Task: estimate the r2SCAN result for Rh7Al [Fm-3m] (remark: metallic, and in good metals electrons carry most of the heat).
Answer: electronic thermal conductivity by Wiedemann Franz at 300 K 90 W/(m K), bulk over shear modulus 1.87, longitudinal sound speed 6.31 km/s, transverse sound speed 3.52 km/s, mean sound speed 3.92 km/s, Debye temperature 489 K and minimum lattice thermal conductivity 1.3 W/(m K)

Task: estimate the r2SCAN result for ZrNi2Al5 [I4/mmm] (remark: metallic, and in good metals electrons carry most of the heat).
Answer: electronic thermal conductivity by Wiedemann Franz at 300 K 52 W/(m K), bulk over shear modulus 1.38, longitudinal sound speed 7.23 km/s, transverse sound speed 4.39 km/s, mean sound speed 4.85 km/s, Debye temperature 593 K and minimum lattice thermal conductivity 1.5 W/(m K)

Q: What does r2SCAN give for half-Heusler MgCuBi [F-43m] (remark: metallic, and in good metals electrons carry most of the heat)?
A: The electronic thermal conductivity by Wiedemann Franz at 300 K is 41 W/(m K), the bulk over shear modulus is 1.89, the longitudinal sound speed is 3.79 km/s, the transverse sound speed is 2.11 km/s, the mean sound speed is 2.35 km/s, the Debye temperature is 252 K and the minimum lattice thermal conductivity is 0.58 W/(m K).

Q: What does r2SCAN give for ThSi2-type yttrium disilicide (remark: metallic, and in good metals electrons carry most of the heat)?
A: The electronic thermal conductivity by Wiedemann Franz at 300 K (PBEsol) is 27 W/(m K), the bulk over shear modulus is 4.63, the longitudinal sound speed is 5.33 km/s, the transverse sound speed is 2.18 km/s, the mean sound speed is 2.47 km/s, the Debye temperature is 275 K and the minimum lattice thermal conductivity is 0.75 W/(m K).

Q: What does r2SCAN give for MoGeSi [P4/nmm] (remark: metallic, and in good metals electrons carry most of the heat)?
A: The electronic thermal conductivity by Wiedemann Franz at 300 K is 37 W/(m K), the bulk over shear modulus is 1.31, the longitudinal sound speed is 7.17 km/s, the transverse sound speed is 4.41 km/s, the mean sound speed is 4.86 km/s, the Debye temperature is 587 K and the minimum lattice thermal conductivity is 1.5 W/(m K).

Task: estimate the r2SCAN result for Zr3Rh2PdZn3 [P-62m] (remark: metallic, and in good metals electrons carry most of the heat).
Answer: electronic thermal conductivity by Wiedemann Franz at 300 K 11 W/(m K), bulk over shear modulus 3.47, longitudinal sound speed 4.90 km/s, transverse sound speed 2.24 km/s, mean sound speed 2.52 km/s, Debye temperature 292 K and minimum lattice thermal conductivity 0.79 W/(m K)

Task: estimate the r2SCAN result for NiAs-type CuSn (remark: metallic, and in good metals electrons carry most of the heat).
Answer: electronic thermal conductivity by Wiedemann Franz at 300 K 120 W/(m K), bulk over shear modulus 2.14, longitudinal sound speed 4.22 km/s, transverse sound speed 2.27 km/s, mean sound speed 2.53 km/s, Debye temperature 284 K and minimum lattice thermal conductivity 0.69 W/(m K)

Q: What does r2SCAN give for scandium trialuminide [R-3m] (remark: metallic, and in good metals electrons carry most of the heat)?
A: The electronic thermal conductivity by Wiedemann Franz at 300 K is 51 W/(m K), the bulk over shear modulus is 1.33, the longitudinal sound speed is 7.74 km/s, the transverse sound speed is 4.74 km/s, the mean sound speed is 5.23 km/s, the Debye temperature is 604 K and the minimum lattice thermal conductivity is 1.4 W/(m K).

Task: estimate the r2SCAN result for Sn5Te6 [R-3m] (remark: metallic, and in good metals electrons carry most of the heat).
Answer: electronic thermal conductivity by Wiedemann Franz at 300 K 6.70 W/(m K), Debye mean of the sound speeds 1.41 km/s, highest sound speed in any direction 3.01 km/s, lowest sound speed in any direction 1.01 km/s, acoustic impedance of a polycrystal 16.4 MRayl and least lattice thermal conductivity at 300 K by Cahill's model 0.28 W/(m K)

Q: What does r2SCAN give for CaAg5 [P6/mmm] (remark: metallic, and in good metals electrons carry most of the heat)?
A: The electronic thermal conductivity by Wiedemann Franz at 300 K is 110 W/(m K), the bulk over shear modulus is 2.67, the longitudinal sound speed is 3.85 km/s, the transverse sound speed is 1.93 km/s, the mean sound speed is 2.16 km/s, the Debye temperature is 234 K and the minimum lattice thermal conductivity is 0.57 W/(m K).

Q: What does r2SCAN give for DyCu2In [Fm-3m] (remark: metallic, and in good metals electrons carry most of the heat)?
A: The electronic thermal conductivity by Wiedemann Franz at 300 K is 44 W/(m K), the bulk over shear modulus is 2.16, the longitudinal sound speed is 4.07 km/s, the transverse sound speed is 2.18 km/s, the mean sound speed is 2.43 km/s, the Debye temperature is 278 K and the minimum lattice thermal conductivity is 0.69 W/(m K).

Task: estimate the r2SCAN result for YB2C2 [P4/mbm] (remark: metallic, and in good metals electrons carry most of the heat).
Answer: electronic thermal conductivity by Wiedemann Franz at 300 K 43 W/(m K), bulk over shear modulus 1.41, longitudinal sound speed 9.06 km/s, transverse sound speed 5.47 km/s, mean sound speed 6.05 km/s, Debye temperature 830 K and minimum lattice thermal conductivity 2.4 W/(m K)
Experimentally, it has a Debye temperature of 680 K (polycrystal, calorimetric, T^3 term of the heat capacity).

Task: estimate the r2SCAN result for Ti3Ta3Si4 [Amm2] (remark: metallic, and in good metals electrons carry most of the heat).
Answer: electronic thermal conductivity by Wiedemann Franz at 300 K 31 W/(m K), bulk over shear modulus 1.52, longitudinal sound speed 6.39 km/s, transverse sound speed 3.78 km/s, mean sound speed 4.19 km/s, Debye temperature 502 K and minimum lattice thermal conductivity 1.3 W/(m K)

Q: What does r2SCAN give for ZrNiCuAl [F-43m] (remark: metallic, and in good metals electrons carry most of the heat)?
A: The electronic thermal conductivity by Wiedemann Franz at 300 K is 18 W/(m K), the bulk over shear modulus is 2.76, the longitudinal sound speed is 5.74 km/s, the transverse sound speed is 2.84 km/s, the mean sound speed is 3.19 km/s, the Debye temperature is 389 K and the minimum lattice thermal conductivity is 1.1 W/(m K).

Q: What does r2SCAN give for MgCu2-type ScAl2 (remark: metallic, and in good metals electrons carry most of the heat)?
A: The electronic thermal conductivity by Wiedemann Franz at 300 K is 45 W/(m K), the bulk over shear modulus is 1.20, the longitudinal sound speed is 8.11 km/s, the transverse sound speed is 5.09 km/s, the mean sound speed is 5.61 km/s, the Debye temperature is 637 K and the minimum lattice thermal conductivity is 1.5 W/(m K).

Q: What does r2SCAN give for Pd3S8 [R-3] (remark: metallic, and in good metals electrons carry most of the heat)?
A: The electronic thermal conductivity by Wiedemann Franz at 300 K is 17 W/(m K), the bulk over shear modulus is 3.61, the longitudinal sound speed is 4.67 km/s, the transverse sound speed is 2.10 km/s, the mean sound speed is 2.37 km/s, the Debye temperature is 268 K and the minimum lattice thermal conductivity is 0.71 W/(m K).

Task: estimate the r2SCAN result for ε1-Cu3Ge [Pmmn] (at 300 K) (remark: metallic, and in good metals electrons carry most of the heat; the lattice part leaves out scattering by electrons, so may be too high).
Answer: electronic thermal conductivity by Wiedemann Franz at 300 K (PBEsol) 99 W/(m K), lattice thermal conductivity (a) 3.8 W/(m K), lattice thermal conductivity (b) 2.5 W/(m K) and lattice thermal conductivity (c) 2.5 W/(m K)

Q: What does r2SCAN give for Hf6C5 [C2/m] (remark: metallic, and in good metals electrons carry most of the heat)?
A: The electronic thermal conductivity by Wiedemann Franz at 300 K is 43 W/(m K), the bulk over shear modulus is 1.26, the longitudinal sound speed is 5.86 km/s, the transverse sound speed is 3.64 km/s, the mean sound speed is 4.01 km/s, the Debye temperature is 500 K and the minimum lattice thermal conductivity is 1.3 W/(m K).

Task: estimate the r2SCAN result for SrLaCu2As2 [P-3m1] (remark: metallic, and in good metals electrons carry most of the heat).
Answer: electronic thermal conductivity by Wiedemann Franz at 300 K 9.3 W/(m K), bulk over shear modulus 1.52, longitudinal sound speed 4.75 km/s, transverse sound speed 2.81 km/s, mean sound speed 3.11 km/s, Debye temperature 331 K and minimum lattice thermal conductivity 0.74 W/(m K)

Task: estimate the r2SCAN result for ZrZnInAl [Pmmm] (remark: metallic, and in good metals electrons carry most of the heat).
Answer: electronic thermal conductivity by Wiedemann Franz at 300 K 95 W/(m K), bulk over shear modulus 1.48, longitudinal sound speed 5.40 km/s, transverse sound speed 3.22 km/s, mean sound speed 3.56 km/s, Debye temperature 402 K and minimum lattice thermal conductivity 0.95 W/(m K)

Q: What does r2SCAN give for Sc4Pt3 [R-3m] (remark: metallic, and in good metals electrons carry most of the heat)?
A: The electronic thermal conductivity by Wiedemann Franz at 300 K is 25 W/(m K), the bulk over shear modulus is 2.43, the longitudinal sound speed is 4.50 km/s, the transverse sound speed is 2.32 km/s, the mean sound speed is 2.60 km/s, the Debye temperature is 287 K and the minimum lattice thermal conductivity is 0.70 W/(m K).

Task: estimate the r2SCAN result for ScMg2ZrAg2Au2 [P-4m2] (remark: metallic, and in good metals electrons carry most of the heat).
Answer: electronic thermal conductivity by Wiedemann Franz at 300 K 26 W/(m K), bulk over shear modulus 2.99, longitudinal sound speed 4.09 km/s, transverse sound speed 1.97 km/s, mean sound speed 2.21 km/s, Debye temperature 248 K and minimum lattice thermal conductivity 0.64 W/(m K)

Q: What does r2SCAN give for Ba4CaMg3 [Pmmm] (remark: metallic, and in good metals electrons carry most of the heat)?
A: The electronic thermal conductivity by Wiedemann Franz at 300 K is 9.1 W/(m K), the bulk over shear modulus is 1.76, the longitudinal sound speed is 2.90 km/s, the transverse sound speed is 1.65 km/s, the mean sound speed is 1.84 km/s, the Debye temperature is 154 K and the minimum lattice thermal conductivity is 0.27 W/(m K).

Q: What does r2SCAN give for Zr2InN [P63/mmc] (at 300 K) (remark: metallic, and in good metals electrons carry most of the heat; the lattice part leaves out scattering by electrons, so may be too high)?
A: The electronic thermal conductivity by Wiedemann Franz at 300 K is 23 W/(m K), the lattice thermal conductivity (a) is 15 W/(m K), the lattice thermal conductivity (b) is 15 W/(m K) and the lattice thermal conductivity (c) is 7.1 W/(m K).